UO2(SO4) (P21/c): theory against experiment

Volume
- calculated, r²SCAN+rVV10: 14.74 Å³/atom
- calculated, HSE06+D3: 14.53 Å³/atom
- measured: 15.08 Å³/atom (diffraction)

Formation energy
- calculated, r²SCAN+rVV10: -2.382 eV/atom
- calculated, HSE06+D3: -2.345 eV/atom
- measured: -1845.6 kJ/mol, or -2.391 eV/atom (formation enthalpy, β, 298.15 K, solution calorimetry)
- measured: -1845.1 kJ/mol, or -2.3904 eV/atom (formation enthalpy, β, 298.15 K, solution calorimetry)